Computed values

formula, symmetry, system, functional, average volume per atom [Å³ per atom], experiment
Mg2MnWN4, Pmn21, -, r2SCAN, 13, -
HT-LCO, -, -, HSEsol, 8, volume = 8.06 Å³/atom (diffraction)
tetragonal PtSe, "P42/mmc, #131", -, r2SCAN, 22, -
monoclinic BaAuSi2P3, "P21/m, #11", -, MACE-MPA-0 (machine-learned potential), 24, -
triclinic ordered Nb2Se1.5S1.5, "P-1, #2", 2:2 superlattice, r2SCAN, 20, -
MgAl2O4, Cmcm, +1.2% biaxial strain in the (001) plane, rigid-ion Morse (force field), 9, unstrained MgAl2O4 (Fd-3m): volume = 9.45 Å³/atom (diffraction)
tetragonal lanthanum niobate, "I41/amd, #141", -, r2SCAN, 16, LaNbO4 (C2/c): volume = 13.95 Å³/atom (diffraction)
Zr3NbTi2Ge4, Amm2, -, PBEsol, 17, -
orthorhombic Mg14NiCrO16, "Pmmm, #47", -, r2SCAN+U, 9, -
TaW4MoAs6, P3m1, -1.6% uniaxial strain along [0001], SevenNet-0 (machine-learned potential), 18, -
rhombohedral Ba2TiO3(TeO3), "R3, #146", -, r2SCAN, 15, -
monoclinic Sc6InAs2Te3, "C2/m, #12", -, r2SCAN, 24, -
orthorhombic LaAu10Al2, "Fmmm, #69", -, r2SCAN, 19, -
monoclinic Sb4AsPTeS3, "Cm, #8", -, HSE06+D3, 25, -
monoclinic ZnSiPAs, "Cc, #9", -, HSE06, 20, -
cubic ScPdAgZn, "F-43m, #216", -, r2SCAN, 17, -